{"formula": "La6Ga2Sn", "sg": "No. 71", "xc": "r2SCAN meta-GGA", "average volume per atom [Å³/atom]": 32.6}
{"formula": "SrCaSb2N2", "sg": "No. 6", "xc": "PET-OMAD-S (machine-learned potential)", "average volume per atom [Å³/atom]": 21.8}
{"formula": "Pb4CdS2Te3", "sg": "Cm", "case": "at 2 GPa", "xc": "r2SCAN meta-GGA", "average volume per atom [Å³/atom]": 29.3}
{"formula": "BaMn2O3", "sg": "No. 71", "xc": "r2SCAN meta-GGA", "average volume per atom [Å³/atom]": 14.0, "experiment": "volume 14.23 Å³/atom (diffraction)"}
{"formula": "Ca2PtRhSi2", "sg": "No. 11", "case": "m/n superlattice, m = 2, n = 2", "xc": "SG4", "average volume per atom [Å³/atom]": 19.3}
{"formula": "RbGdTi2O6", "sg": "Cmc21", "xc": "HSE06 hybrid DFT", "average volume per atom [Å³/atom]": 12.8}
{"formula": "TiSe2I2", "sg": "No. 12", "xc": "rVV10", "average volume per atom [Å³/atom]": 30.5}
{"formula": "NaH3Se2O6", "sg": "No. 14", "xc": "r2SCAN+rVV10", "average volume per atom [Å³/atom]": 11.4}
{"formula": "Li4CrWPo2O12", "sg": "P1", "xc": "r2SCAN meta-GGA", "average volume per atom [Å³/atom]": 11.6}
{"formula": "Ca2Pt4CuSn3", "sg": "P-4m2", "xc": "r2SCAN meta-GGA", "average volume per atom [Å³/atom]": 20.8}
{"formula": "GeSi3C4", "sg": "No. 115", "xc": "SevenNet-0 (machine-learned potential)", "average volume per atom [Å³/atom]": 10.9}
{"formula": "Na2NiOsO6", "sg": "No. 14", "xc": "r2SCAN+U", "average volume per atom [Å³/atom]": 10.8}
{"formula": "Pd2RhAl", "sg": "No. 123", "xc": "optB86b-vdW", "average volume per atom [Å³/atom]": 14.3}
{"formula": "Zr3Mn3Ir3Si2Ge", "sg": "Imm2", "xc": "DFT (PBEsol)", "average volume per atom [Å³/atom]": 14.2}
{"formula": "Sr4NiSn8", "sg": "Pmm2", "xc": "r2SCAN meta-GGA", "average volume per atom [Å³/atom]": 29.6}
{"formula": "HgZnSTe", "sg": "No. 24", "case": "[001] axis strained uniaxially by +0.75%", "xc": "DFT (PBEsol)", "average volume per atom [Å³/atom]": 26.3}
{"formula": "Pd4Al3Ge", "sg": "No. 146", "xc": "r2SCAN meta-GGA", "average volume per atom [Å³/atom]": 14.6}
{"formula": "La2ScCu2", "sg": "P4/mbm", "xc": "r2SCAN meta-GGA", "average volume per atom [Å³/atom]": 24.6}
{"formula": "AcTe", "sg": "No. 225", "xc": "r2SCAN+rVV10", "average volume per atom [Å³/atom]": 37.1}
{"formula": "Ca2CdSbBi", "sg": "No. 36", "xc": "r2SCAN meta-GGA", "average volume per atom [Å³/atom]": 30.6}
{"formula": "RuIn2", "sg": "P4/mmm", "xc": "r2SCAN meta-GGA", "average volume per atom [Å³/atom]": 21.1}
{"formula": "SeO2Cl2", "sg": "No. 43", "xc": "HSE06+D3", "remark": "doubtful: it relaxed to a cell whose proportions differ from the given one's by over 8%", "average volume per atom [Å³/atom]": 24.5}
{"formula": "TiNBr", "sg": "R-3m", "case": "-1% uniaxial strain along [11-20]", "xc": "MACE-MPA-0+D3(BJ) (machine-learned potential)", "average volume per atom [Å³/atom]": 16.8, "experiment": "unstrained TiNBr (Pmmn): volume 18.26 Å³/atom (diffraction)"}
{"formula": "Na2InAcF8", "sg": "No. 10", "xc": "r2SCAN meta-GGA", "average volume per atom [Å³/atom]": 14.3}
{"formula": "KInS", "sg": "No. 63", "xc": "r2SCAN meta-GGA", "average volume per atom [Å³/atom]": 29.7}
{"formula": "AuRuF7", "sg": "C2/c", "xc": "r2SCAN+rVV10", "average volume per atom [Å³/atom]": 15.4}
{"formula": "cubic EuTiO3", "xc": "rev-vdW-DF2", "average volume per atom [Å³/atom]": 11.9, "experiment": "volume 11.91 Å³/atom (diffraction)"}
{"formula": "Mg2ZnAs2", "sg": "No. 156", "case": "(0001) biaxial strain, ε = -1.5%", "xc": "DFT (PBEsol)", "average volume per atom [Å³/atom]": 19.4}
{"formula": "PdAu2In4", "sg": "R-3m", "xc": "r2SCAN meta-GGA", "average volume per atom [Å³/atom]": 22.3}
{"formula": "V3GeN", "sg": "No. 63", "case": "(001) biaxial strain, ε = +2.4%", "xc": "r2SCAN meta-GGA", "average volume per atom [Å³/atom]": 12.1}
{"formula": "La2H4S", "sg": "No. 166", "xc": "r2SCAN meta-GGA", "average volume per atom [Å³/atom]": 14.7}
{"formula": "Zr4N5", "sg": "No. 12", "xc": "r2SCAN meta-GGA", "average volume per atom [Å³/atom]": 13.2}